r2SCAN+rVV10 run on TiLiK2As2 (Ibam, #72) finished: electron density of states mass = 4.0 m_e, effective density of conduction states at 300 K = 2e+20 per cm³, distance to the next conduction band of its spin = 0.30 eV, hole mass = 9.1 m_e, hole density of states mass = 12 m_e, effective density of valence states at 300 K = 1e+21 per cm³
rev-vdW-DF2 run on hexagonal boron nitride, +1% uniaxial strain parallel to [11-20] (remark: doubtful: two programs disagree under rev-vdW-DF2) finished: mean lattice thermal conductivity at 300 K = 271.3 W/(m K), lattice thermal conductivity along the c axis at 300 K = 7.025 W/(m K), mean lattice thermal conductivity at 300 K with a single isotope of each element = 321.9 W/(m K); vs observed: unstrained BN (P63/mmc): thermal conductivity = 4.8 W/(m K) (along c, 295 K, time-domain thermoreflectance); unstrained BN (α (hexagonal), P63/mmc): thermal conductivity = 20 W/(m K) (ceramic)
r2SCAN+rVV10 run on RbNbOBr4 (C2) finished: formation energy = -1.7 eV/atom
r2SCAN+rVV10 run on SrMgSn2Cl8 (P2/m) finished: field gradient Vzz (Sr) = 4.27 ×10²¹ V/m², field gradient's asymmetry (Sr) = 0.72, quadrupole coupling size (Sr) = 31.5 MHz, highest NQR line (Sr) = 5.02 MHz, field gradient Vzz (Mg) = -0.165 ×10²¹ V/m², field gradient's asymmetry (Mg) = 0.98